First-principles data

ordered Mg0.5Zn0.5O in R3m, +2% biaxial strain in the (0001) plane, other dimensions held
functional: GGA-PBEsol
calculated minimum direct band gap: 1.514 eV
experimental value: Mg0.5Zn0.5O (alloy, P63mc): band gap 4.5 eV (film)

Ag4TiTe3S in Cm
functional: HSE
calculated minimum direct band gap: 1.892 eV